DFT results

| Crystal | Symmetry | Case | observed | Functional | Remark | Result |
|---|---|---|---|---|---|---|
| LiAg2Ge | Fm-3m | - | volume = 15.82 Å³/atom (diffraction) | r2SCAN | - | V/N 16.1 Å³/atom |
| InMg₂CuSe₄ | Cm | - | - | r²SCAN+rVV10 shifted to the HSE06 gap | - | calculated excess of the optical onset over the energy gap 0.03 eV; direct absorption edge (α = 10 μm⁻¹) 3.01 eV; coefficient of direct absorption for 589 nm light 7.3 per μm; η_max of an ideal 0.5 μm thick solar cell (direct transitions only) 30.5 % |
| AuAgCaBa | Amm2 | - | - | r2SCAN | - | hyperbolic bandwidth 0.00 eV; average interband ε₂ between 800 and 2500 nm 26 |
| Ga₂Ru₂Y₂C | C2/m | - | - | r2SCAN | - | Bader volume averaged over Y sites 15.6 Å^3; Bader volume averaged over Ru sites 20.5 Å^3; Bader volume averaged over Ga sites 19.5 Å^3; Bader volume averaged over C sites 12.8 Å^3 |
| AuSbTe | C2/c | - | - | GW (G0W0@HSE06) | - | calculated smallest direct gap 0.75 eV; quasiparticle renormalization factor Z at the CBM 0.78; calculated fundamental gap including spin–orbit effects 0.46 eV; calculated min. direct gap (incl. SOC) 0.69 eV |
| BiB₂O₄F | P3₂ | missing bismuth atom, optimal growth conditions for forming the defect | - | r²SCAN with HSE06 band edges | further charges may be stable | defect formation energy E^f for a mid-gap Fermi level 1.72 eV |
| ZrAsTe | Immm | - | - | r2SCAN | - | main component Vzz of the EFG tensor at Zr -4.74 ×10²¹ V/m²; quadrupole asymmetry parameter for zirconium 0.96; modulus of the zirconium nuclear quadrupole coupling e²Qq/h 20.2 MHz; maximum zirconium nuclear quadrupole resonance (NQR) frequency 5.37 MHz; main component Vzz of the EFG tensor at As 20.6 ×10²¹ V/m²; quadrupole asymmetry parameter for arsenic 0.17 |
| Mn5SiB2 | I4/mcm | - | - | r2SCAN | - | manganese phonon band centre 246 cm^-1; silicon phonon band centre 367 cm^-1; boron phonon band centre 538 cm^-1 |
| C6H4N2Se | P21/c | - | - | r²SCAN+rVV10 | - | E above hull 346 meV per atom; atomisation energy per atom 5.04 eV per atom; D_calc 2.00 g cm⁻³ |
| MgPo | P63/mmc | temperature: 900, bands: hse06, carriers: electrons, doping: 19 | - | perturbation theory (r²SCAN) | - | electronic dielectric constant supplied to AMSET 9.9 |
| Pd₂ZrSc | Fm-3m | - | - | r2SCAN | - | plasma frequency ωp 5.34 eV; root mean square (RMS) electron velocity on the Fermi surface 4.97 ×10⁵ m/s; ρ0 × λ 9.06 ×10⁻¹⁶ Ω m² |
| Ca2FeNb2O8 | C2/c | - | - | r²SCAN+U | - | band gap pressure coefficient -50.3 meV/GPa; calculated volumetric deformation potential of the energy gap 5.17 eV; calculated direct-gap volume deformation potential aV 5.25 eV; fractional change in magnetic moment per fractional change in volume -0.02; bulk modulus 103 GPa |
| Cr₃AlMg₂S₈ | R-3m | for T = 600 K | - | r2SCAN | - | grain-interior phonon thermal conductivity parallel to a at 100 nm grain size 5.2 W/mK; b-axis lattice thermal conductivity of a single 100 nm grain 5.2 W/mK; single-grain lattice thermal conductivity κl (c axis, 100 nm grain) 4.6 W/mK |
| Hg₃SSe₂ | P3m1 | pressurized to 2 GPa | - | mBEEF | - | V/N 27.4 Å³/atom |
| Heusler ScCu2Ga | Fm-3m | - | - | r2SCAN | - | C_abs/V of a small sphere in water (400–700 nm) 17 μm²/μm³; C_abs/V of a small sphere in water (700–1350 nm) 6.4 μm²/μm³ |
| RuMo₂Nb₃ | P4/mmm | - | - | r2SCAN | - | electronic density of states at the Fermi level N(EF) 0.75 per eV per atom |